Values from experiment

[measured] CuGaSe2 (chalcopyrite, I-42d, 16 atoms per cell): cell volume = 348 Å³
[measured] FeSb2O4 (schafarzikite, P42/mbc, Z = 4, single crystal): cell volume = 436 Å³
[measured] Bi2Te2S (tetradymite, R-3m, hexagonal axes, 15 atoms per cell): cell volume = 460 Å³
[measured] NdMg2 (Fd-3m, 24 atoms per cell, diffraction): cell volume = 652 Å³
[measured] Mn3ZnC (Pm-3m, 5 atoms per cell, powder): cell volume = 61 Å³
[measured] TbCu2Si2 (ThCr2Si2 type, I4/mmm, 10 atoms per cell, powder, 300 K, X-ray diffraction): cell volume = 158 Å³
[measured] H9C3SN4O3 (P-1, Z = 2, 100 K, diffraction): cell volume = 368 Å³
[measured] PbK2P4O12 (I-4, 38 atoms per cell): cell volume = 564 Å³
[measured] Ti3GeC2 (MAX phase, P63/mmc, Z = 2): cell volume = 146 Å³
[measured] BaVS3 (hexagonal, P63/mmc, 10 atoms per cell, 300 K, synchrotron powder XRD): cell volume = 219 Å³
[measured] SmMnAsO (P4/nmm, Z = 2, quoted from Nientiedt et al. 1997): cell volume = 143 Å³
[measured] SnNPr3 (cubic antiperovskite, Pm-3m, 5 atoms per cell): cell volume = 123 Å³
[measured] Zn4B6SeO12 (I-43m, Z = 2, 240 K, diffraction): cell volume = 454 Å³
[measured] CaGaGeH (P3m1, 4 atoms per cell, diffraction): cell volume = 72 Å³
[measured] AlMoP2O9 (P4/ncc, Z = 4, diffraction): cell volume = 674 Å³
[measured] Sr2RuO4 (body-centred tetragonal K2NiF4 type, I4/mmm, Z = 2, powder, 300 K, x-ray diffraction): cell volume = 191 Å³
[measured] RbCeSe2 (R-3m, hexagonal axes, 12 atoms per cell, 153 K, X-ray diffraction): cell volume = 394 Å³
[measured] SrIr4In2Ge4 (I-42m, Z = 2): cell volume = 415 Å³
[measured] C8H7ClNO (P-1, Z = 2, 273 K, diffraction): cell volume = 372 Å³
[measured] CsPb2Br5 (body-centered tetragonal, I4/mcm, Z = 4, 300 K): cell volume = 1100 Å³
[measured] CsUVO6 (P21/c, Z = 4, diffraction): cell volume = 623 Å³
[measured] MgB2 (P6/mmm, Z = 1, polycrystal, from 98% crystalline boron): cell volume = 29 Å³
[measured] Rb3As (P63/mmc, 8 atoms per cell, powder, X-ray diffraction): cell volume = 340 Å³
[measured] LiCoO2 (LT, cubic spinel-type, Fd-3m, 64 atoms per cell): cell volume = 512 Å³